DFT results

Pb2ZnSnTe4 (P4/mmm, tetragonal), 0.5 GPa
functional: r²SCAN
cell parameter a: 4.488 Å
lattice constant c: 12.50 Å
mass density: 7.315 g/cm³
avg. NN distance rNN: 3.015 Å
min. Pb–1NN distance: 3.049 Å
maximum first-shell bond length around lead: 3.201 Å

monoclinic wolframite-type CuWO4 (P2/c, monoclinic), +1% biaxial strain parallel to (010)
functional: HSE06
remark: not the ground state; doubtful: two programs disagree under PBEsol
cell parameter a: 4.780 Å
b-axis length: 5.464 Å
lattice constant c: 5.137 Å
avg. NN distance rNN: 1.855 Å
min. W–1NN distance: 1.764 Å
maximum first-shell bond length around tungsten: 2.132 Å

MgSO4 (I-4), Te substituting for S, 1 in 4
functional: r²SCAN
cell parameter a: 5.302 Å
lattice constant c: 7.751 Å
average nearest-neighbor distance at the 4-coordinate dopant site: 1.807 Å
volumetric strain based on volume per atom: 6.925 %

KNaTa2O6 (Amm2), +3% biaxial strain in the (001) plane
functional: PBEsol
cell parameter a: 8.175 Å
b-axis length: 5.783 Å
lattice constant c: 5.498 Å
mass density: 6.644 g/cm³
avg. NN distance rNN: 2.154 Å
min. K–1NN distance: 2.748 Å

B8 AlP
functional: r²SCAN
cell parameter a: 3.597 Å
lattice constant c: 5.707 Å
mass density: 3.010 g/cm³
avg. NN distance rNN: 2.520 Å
average distance between Al and its 6 nearest neighbours: 2.520 Å
measured: AlP (cubic, F-43m): density = 2.4 g/cm³ (300 K)

RbMgCuTe2 (I-4m2, tetragonal), uniaxial strain ∥ [110]: +2%
functional: HSE06
cell parameter a: 4.459 Å
lattice constant c: 15.47 Å
mass density: 4.630 g/cm³
maximum first-shell bond length around magnesium: 3.199 Å
mean transverse strain ε_trans: -0.566 %

CaCuIn2 (Cmcm, orthorhombic), 0.5 GPa
functional: r²SCAN
cell parameter a: 4.408 Å
b-axis length: 10.74 Å
lattice constant c: 7.410 Å
mass density: 6.307 g/cm³
avg. NN distance rNN: 2.778 Å
min. In–1NN distance: 2.693 Å
measured: CaCuIn2 (Cmcm): a = 4.442, b = 10.68, c = 7.449 Å (diffraction, on the paper's own axes)

FrRbK2OBr2 (I4mm, tetragonal)
functional: r²SCAN
cell parameter a: 5.268 Å
lattice constant c: 17.82 Å
mass density: 3.776 g/cm³
avg. NN distance rNN: 2.921 Å
average distance between K and its 2 nearest neighbours: 2.634 Å

rock-salt ScN (Fm-3m)
functional: revPBE+D3
cell parameter a: 4.457 Å
measured: a = 4.44 Å (diffraction)

MgAu3Zn4 (C2/m, monoclinic)
functional: r²SCAN
cell parameter a: 17.24 Å
b-axis length: 3.612 Å
lattice constant c: 4.158 Å
mass density: 11.57 g/cm³
avg. NN distance rNN: 2.704 Å
β (conventional cell): 103.6 deg

clinoenstatite-type MgGeO3
functional: r²SCAN
cell parameter a: 9.603 Å
b-axis length: 8.931 Å
lattice constant c: 5.163 Å
mass density: 4.427 g/cm³
avg. NN distance rNN: 1.798 Å
β (conventional cell): 100.8 deg
measured: a = 9.604, b = 8.937, c = 5.16 Å (298 K, X-ray powder diffraction, on the paper's own axes); MgGeO3 (ilmenite, R-3): density = 4.97 g/cm³

gray As (R-3m, rhombohedral)
functional: PBE
cell parameter a: 3.807 Å
lattice constant c: 10.869 Å
measured: a = 3.76, c = 10.555 Å (arsenic structure, 299 K, X-ray diffraction)

V6O13 (C2/m, monoclinic)
functional: optB86b-vdW
cell parameter a: 11.861 Å
b-axis length: 3.673 Å
lattice constant c: 10.121 Å
β: 100.73 deg
measured: a = 11.922, b = 3.68, c = 10.138 Å (on the paper's own axes)

CdZn2S3 (P63mc, hexagonal)
functional: r²SCAN
cell parameter a: 3.906 Å
lattice constant c: 19.45 Å
mass density: 4.386 g/cm³
avg. NN distance rNN: 2.364 Å

Ba4Zr3PbO12 (Im-3m, cubic), uniaxial strain ∥ [111]: -0.8%
functional: HSE06
cell parameter a: 8.406 Å
mass density: 6.835 g/cm³
avg. NN distance rNN: 2.259 Å
min. Ba–1NN distance: 2.960 Å
maximum first-shell bond length around barium: 2.983 Å
mean transverse strain ε_trans: 0.215 %

MgHg5SeTe5 (Cm), Tl substituting for Hg (site 4 of 5), 20% Tl
functional: r²SCAN
cell parameter a: 20.14 Å
b-axis length: 4.631 Å
lattice constant c: 9.333 Å
average nearest-neighbor distance at the 4-coordinate dopant site: 2.997 Å
volumetric strain based on volume per atom: 3.643 %